Simulation summary

K7O2ICl2 (No. 139) | HSE | calculated Eg 2.13 eV
Er3CuSiS7 (No. 173) | HSE (remark: 4f levels left out) | calculated Eg 2.85 eV
CsCaBiO3 (No. 11) | HSE | calculated Eg 3.45 eV
Rb4VS4 (No. 137) | HSE | calculated Eg 2.00 eV
Mg2HgSeTe2 (No. 8) | HSE | calculated Eg 1.85 eV
LaCuOSe (lanthanum copper oxyselenide) (No. 129), same cell size and shape as LaCuOTe | HSE | calculated Eg 2.08 eV; vs lab value: unstrained LaCuOSe (ZrCuSiAs type, P4/nmm): band gap = 2.8 eV
LaCrO3 (Pm-3m) | HSE | calculated Eg 3.48 eV; vs lab value: LaCrO3 (Pnma): band gap = 3.21 eV (powder)
TiSn3O8 (No. 71) | HSE | calculated Eg 3.83 eV
In2Al4N3As3 (No. 156) | GGA-PBEsol | calculated Eg 0.00 eV
K3Sc3SnSe8 (R-3m) | r²SCAN+rVV10 | calculated Eg 0.19 eV
CaZnTeS (R3m) | HSE | calculated Eg 2.62 eV
CsICl6 (R-3m), (11-20) surface, 20.0 Å film | WC | calculated Eg 2.44 eV
Ni5(TeO3)4Br2 (C2/c) | HSE | calculated Eg 3.94 eV
CaYCu2Ge2 (No. 164) | r²SCAN | calculated Eg 0.00 eV
AgMnF4·4H2O (No. 11) | HSE | calculated Eg 1.79 eV
USAs (No. 129) | GGA-PBEsol | calculated Eg 0.00 eV; vs lab value: band gap = 0 eV (a metal, no gap)
NpVI6 (P-31m) | HSE | calculated Eg 1.74 eV
Cr(PO4)F (C2/c) | HSE | calculated Eg 1.34 eV
BaAgInP2 (No. 12) | r²SCAN | calculated Eg 0.33 eV
Ta2Nb2CN3 (Amm2) | r²SCAN | calculated Eg 0.00 eV
TlYbSe2 (R-3m) | HSE | calculated Eg 0.56 eV
SrYPb4 (No. 119) | HSE | calculated Eg 0.00 eV
Au2Ag3 (R-3m) | HSE | calculated Eg 0.00 eV
GeBiSbTe4 (Pm) | HSE | calculated Eg 0.48 eV; vs lab value: GeBiSbTe4 (trigonal, R-3m): band gap = 0.2 eV